According to lab measurements, ZnH5C4N4O2 (C2/c, Z = 8, 293 K, diffraction) has a cell volume V of 1598 Å³.
In the laboratory, Pt8In2As (tetragonal, P4/mmm, 11 atoms per cell) shows a cell volume V of 176.1 Å³.
In the laboratory, LaB6 (Pm-3m, Z = 1, diffraction) shows a cell volume V of 71.84 Å³.
In the laboratory, Tm (hexagonal, P63/mmc, 2 atoms per cell) shows a cell volume V of 60.34 Å³.